DFT results

[DFT-r2SCAN] Ta3AsTe3 (P6_3/m): absorptive part of the interband relative permittivity at 3 eV = 10, absorptive part of the interband relative permittivity at 5 eV = 11
[DFT-r2SCAN] Nb2Ir2In (P4/mbm): nearest-neighbour bond length d(Nb–Ir) = 2.70 Å, smallest indium–indium separation d_min = 2.94 Å
[r2SCAN+rVV10] C28H20N2 (P-1): DOS effective mass md* of the conduction band = 3.8 m_0, effective density of states in the conduction band at room temperature = 1.9e+20 cm^-3, energy separation to the next conduction band = 0.68 eV, hole effective mass = 7.3 m_0, hole density-of-states effective mass = 9.0 m_0, 300 K effective density of valence-band states NV = 6.7e+20 cm^-3
[DFT-r2SCAN] RbHgBeF6 (C2): occupation n_4p per Rb atom = 6.0, normalized first moment of the occupied Rb 4p projected density of states about the VBM = -7.08 eV, occupation n_5d per Hg atom = 9.5, normalized first moment of the occupied Hg 5d projected density of states about the VBM = -4.88 eV, occupation n_2p per F atom = 5.6, normalized first moment of the occupied F 2p projected density of states about the VBM = -2.18 eV
[DFT-r2SCAN] Li10B14O25Cl2 (F23): conduction-band effective mass = 2.00 m_0
[BEEF-vdW] Ca2SrSn2O7 (I4/mmm): conduction-band effective mass = 0.34 m_0
[DFT-HSE06] Hf5C4N (R-3m): average volume per atom = 12 A^3/atom
[HSE06+D3] RbGaTe2 (I-42d): net magnetization = 0.0 μB per atom
[DFT-r2SCAN] CoIr3 (Pmmm): ρλ figure of merit along the worst transport axis = 10.5 ×10⁻¹⁶ Ω m²
[r2SCAN+rVV10] K2AgIn3Se6 (C2/c): occupation n_3p per K atom = 6.0, normalized first moment of the occupied K 3p projected density of states about the VBM = -13.34 eV, occupation n_4d per Ag atom = 9.9, normalized first moment of the occupied Ag 4d projected density of states about the VBM = -2.73 eV, occupation n_5s per In atom = 1.0, normalized first moment of the occupied In 5s projected density of states about the VBM = -5.82 eV
[r2SCAN shifted to the HSE06 gap] K5(AsO4)F2 (Amm2): direct absorption onset at α = 1 μm⁻¹ = 6.07 eV, theoretical blueshift of the absorption onset from the bandgap = 0.69 eV, direct absorption onset at α = 10 μm⁻¹ = 6.72 eV, 589 nm absorption coefficient due to k-conserving transitions = 0.00 per μm, maximum theoretical PV efficiency for a 0.5-micrometer-thick absorber (direct absorption only) = 0.0 %
[DFT-r2SCAN] Ta2Mn5AlB2 (P4/mbm): EFG Vzz (Ta) = 11.3 ×10²¹ V/m², EFG asymmetry parameter η at the Ta site = 0.16, magnitude of the Ta quadrupole coupling constant = 869 MHz, highest-frequency Ta NQR line = 186 MHz, EFG Vzz (Al) = 0.23 ×10²¹ V/m², EFG asymmetry parameter η at the Al site = 0.00
[r2SCAN+rVV10] Fm-3m PbF2(111) on P43212 SiO2(100): shortest film–substrate distance = 1.60 Å
[DFT-r2SCAN] Ta6V5Ru (Immm): elastic constant C44 = 69.8 GPa, elastic constant C55 = 75.5 GPa, elastic constant C66 = 65.4 GPa
[DFT-PBEsol] Y6Cd2AlIn3 (I4mm): elastic constant C33 = 81.94 GPa, elastic constant C44 = 55.00 GPa, Hill-averaged Poisson ratio = 0.296, polycrystalline P-wave velocity = 4.125 km/s, S-wave velocity of the polycrystalline material = 2.219 km/s, Debye characteristic temperature from elastic data = 252.5 K
[r2SCAN+rVV10] La2CoGaSb (P4/mmm): R at λ = 450 nm = 46 %, R at λ = 550 nm = 49 %, R at λ = 633 nm = 50 %, R at λ = 650 nm = 50 %
[DFT-r2SCAN] In2MoO6 (P4_2/mnm), T/K = 600: a-axis lattice thermal conductivity of a single 100 nm grain = 3.5 W/(m·K), lattice thermal conductivity κL of an individual 100 nm crystallite along the b axis = 3.5 W/(m·K), c-axis κph within one 100 nm crystallite = 3.2 W/(m·K)
[DFT-r2SCAN] Li3AlAs2 (Ibam): E(VB) − E(VB−1) = 0.11 eV
[r2SCAN+rVV10] PtTiS4 (C2/m): average volume per atom = 19 A^3/atom
[r2SCAN+rVV10 with HSE06 band edges] actinium(III) chloride (P6_3/m), H interstitial (H(i)), growth conditions most conducive to defect formation: formation energy (charge +1, Fermi level at VBM) = -1.02 eV, formation energy (charge 0, Fermi level at VBM) = 3.06 eV, formation energy (charge -1, Fermi level at VBM) = 6.80 eV
[PBEsol+DMFT at 600 K with a fixed double counting, paramagnetic] Pd5B (P2_1/c): DMFT spectral gap in the paramagnetic state = 0.0 eV, DMFT quasiparticle mass enhancement m*/mb = 1.05, DMFT-calculated electronic heat capacity coefficient per f.u. = 4.5 mJ/(mol K²), largest DMFT instantaneous local moment m_inst along the spin quantisation axis = 0.76 μB, largest persistent on-site moment along one axis in the paramagnetic DMFT solution = 0.02 μB
[DFT-r2SCAN] Ba5(AsO4)3S (P2_1/m): saturation magnetization = 0.031 T
[DFT-r2SCAN] zirconium(IV) molybdate (C2/c): average volume per atom = 13 A^3/atom [experiment: volume = 13.00 Å³/atom (diffraction)]
[DFT-r2SCAN] Y2N (I4_1/amd): E_f = -1.2 eV atom⁻¹